Simulation summary

Calculations on Na2LiZr3Rh3Sn3 in Imm2 with GGA-PBEsol (remark: doubtful) yield a harmonic average of the effective mass of holes over crystal directions of 0.697 m_e.

Calculations on Ho2RhGe2 in C2/m, no. 12 with r²SCAN yield an average net Bader charge per Ho atom of 1.56 e, an average net Bader charge per Rh atom of -1.20 e and an average net Bader charge per Ge atom of -0.96 e.

Calculations on SrPdZn4 in Pmma with r²SCAN yield a reflectance at a wavelength of 450 nm of 58 %, a reflectance at a wavelength of 550 nm of 66 %, a reflectance at a wavelength of 633 nm of 73 % and a reflectance at a wavelength of 650 nm of 74 %.

With r²SCAN, we obtain for Cu4InSn in F-43m, no. 216 (remark: metallic, and in good metals electrons carry most of the heat) an electronic contribution to the thermal conductivity at 300 K (Wiedemann–Franz law) of 82 W m⁻¹ K⁻¹, a bulk-to-shear modulus ratio of 2.73, a longitudinal acoustic velocity of 4.31 km s⁻¹, a transverse sound velocity of 2.14 km s⁻¹, an average sound velocity of 2.40 km s⁻¹, a Debye temperature (ΘD) of 290 K and a κL,min of 0.79 W m⁻¹ K⁻¹.

With r²SCAN, we obtain for Nb3VMn8 in P1, no. 1 (remark: metallic, and in good metals electrons carry most of the heat) a bulk-to-shear modulus ratio of 1.14, a longitudinal acoustic velocity of 5.48 km s⁻¹, a transverse sound velocity of 3.49 km s⁻¹, an average sound velocity of 3.83 km s⁻¹, a Debye temperature (ΘD) of 468 K and a κL,min of 1.2 W m⁻¹ K⁻¹.

With r²SCAN, we obtain for Y4Zr3O12 in P1, no. 1 a C44 of 90.0 GPa, a C55 of 89.5 GPa, a C66 of 93.1 GPa, a C14 of -8.5 GPa, a C15 of -0.5 GPa and a C16 of 2.2 GPa.

With r2SCAN+rVV10, we obtain for Na2TlInCl6 in R3 an E_form of -1.67 eV/atom.

With r2SCAN+U+rVV10 shifted to the HSE06 gap, we obtain for V3O7 in Pmmn a long-wavelength index of refraction of 2.24, an ε∞ of 5.04, a real refractive index (589 nm) of 2.47, a long-wavelength Δn of 0.277, a birefringence value (Δn) at λ = 589 nm of 0.482 and an optical absorption edge at 1 μm⁻¹ (direct transitions only) of 2.43 eV.

With r2SCAN+U, we obtain for BaCe2O4 in Pnma, no. 62 a Ba RMS displacement per axis at 298 K of 0.091 Å, a Ce RMS displacement per axis at 298 K of 0.074 Å and an O RMS displacement per axis at 298 K of 0.098 Å.

Calculations on MgAl2 in Fd-3m, no. 227 with r²SCAN yield an E_form of -0.01 eV/atom.

With derived from HSE06, and from the study of self-trapping (r2SCAN, with the carrier's self-interaction removed), we obtain for KLiZnS2 in I-4m2, no. 119 a computed band gap minus the self-trapped hole level depth of 3.04 eV.

With TM, we obtain for FeCo3B4 in Pmm2, no. 25 a net spin moment of 0.06 μB/atom.

With r²SCAN, we obtain for HfTiTa2B4 in Pmm2, no. 25 a mean Bader atomic volume of hafnium of 13.5 Å^3, a mean Bader atomic volume of titanium of 10.1 Å^3, a mean Bader atomic volume of tantalum of 13.2 Å^3 and a mean Bader atomic volume of boron of 10.5 Å^3.

Calculations on VPdPtAu in P4mm, no. 99 with r²SCAN yield a density of states at the Fermi level of 0.80 per eV per atom.

With HSE, we obtain for Ag2P2O7 in C2/c, no. 15 a computed minimum direct band gap of 2.08 eV.

Calculations on VNi4Pd3 in I4/mmm, no. 139 with r2SCAN + spin-orbit coupling yield a magnetocrystalline anisotropy constant of 0.15 MJ/m³ and a MCA energy of 0.093 meV per magnetic atom.

Calculations on the Ir_In defect in chalcopyrite AgInS2 in I-42d, no. 122 (1-in-8 replacement) with LDA (remark: doubtful: the moment doesn't fit the electron count, so bands are partly filled on this k-mesh) yield a computed energy gap between occupied and unoccupied states of 0.000 eV.

Calculations on CaFe2O4-type BaHo2O4 (at T = 300 K) with r²SCAN yield a median speed of the phonons responsible for heat conduction along the easiest heat-flow direction of 2.0 km s⁻¹ and a median phonon lifetime (heat-carrying modes, κ_max direction) of 7.5 ps.

With r²SCAN, we obtain for the Ti5N2 (310) surface in C2/c, no. 15 a vacuum work function of 3.66 eV.

Calculations on Cu6PbWS8 in F-43m with HSE yield an E_form of -0.42 eV/atom.

Calculations on the titanium digermanide (010)/Zr3Al3C5(0001) interface with r2SCAN+rVV10 yield a work of interfacial separation of 2.05 J/m^2, a shortest interatomic distance across the interface of 2.43 Å and a work function of the film minus that of the substrate of 1.88 eV.

Calculations on Zr2VZn in P4/mmm with r²SCAN yield a reflectance at a wavelength of 450 nm of 49 %, a reflectance at a wavelength of 550 nm of 49 %, a reflectance at a wavelength of 633 nm of 51 % and a reflectance at a wavelength of 650 nm of 52 %.

With r²SCAN, we obtain for LiCuP2O6 in C2/c, no. 15 a self-trapped hole (STH) binding energy of 1.22 eV and a separation between the STH level and the top of the valence band of 2.21 eV.

Calculations on C6H4N3Cl in P-1, no. 2 with r2SCAN+rVV10 yield a C44 of 10.1 GPa, a C55 of 10.1 GPa, a C66 of 6.3 GPa, a C14 of -0.4 GPa, a C15 of -0.9 GPa and a C16 of -3.3 GPa.

Calculations on Ti3V3Sb2 in R32, no. 155 with r²SCAN yield a magnitude of e²qQ/h at the V site of 1.61 MHz, a highest NQR transition frequency for V of 0.341 MHz, an EFG Vzz (Sb) of 0.53 ×10²¹ V/m², an antimony electric field gradient (EFG) asymmetry parameter of 0.85, a magnitude of e²qQ/h at the Sb site of 6.95 MHz and a highest NQR transition frequency for Sb of 1.88 MHz.

With HSE, we obtain for the Sr2GaSbP (010) surface in P21/m, no. 11 (4.4 Å thick layer) a surface electron affinity χ of 3.30 eV.

With r²SCAN, we obtain for RuNiAl2 in P4/mmm, no. 123 a near-Fermi-level density of states (DOS, window half-width ≈ 0.2 eV) of 0.212 states/eV per atom and a mean magnitude of the group velocity on the Fermi surface of 6.641 10⁵ m/s.

Calculations on Ni3AuSn2 in P63/mmc, no. 194 (+0.75% (0001) biaxial strain) with r²SCAN yield a near-Fermi-level density of states (DOS, window half-width ≈ 0.4 eV) of 0.519 states/eV per atom, an energy relative to the unstrained structure of 1.502 meV/atom and an avg. in-plane stress (+ = tension) of 2.042 GPa.

With rev-vdW-DF2, we obtain for L10 AuCu in P4/mmm, no. 123 (-3% (100) biaxial strain) a V/N of 14.6 Å3/atom. Experimentally, unstrained AuCu (P4/mmm) has a volume of 14.39 Å³/atom (diffraction).

With r²SCAN, we obtain for NaHoWO4(SeO4) in I-4 (remark: 4f levels left out) an energy above the hull (EAH) of 0.0 meV/atom, a calculated density of 6.53 g/cm³ and a ΔHf (incl. SOC) of -2.220 eV/atom.

Calculations on pyrite-type SnO2 in Pa-3 with PET-MAD-S 1.6 (machine-learned potential) yield a V/N of 11.0 Å3/atom. As measured, SnO2 (P42/mnm) has a volume of 11.91 Å³/atom (diffraction).

Calculations on MgCdTe2 in Cm with r²SCAN yield a mean electronic dielectric constant ε∞ of 6.039 and a long-wavelength refractive index n∞ averaged over polarisation directions of 2.458.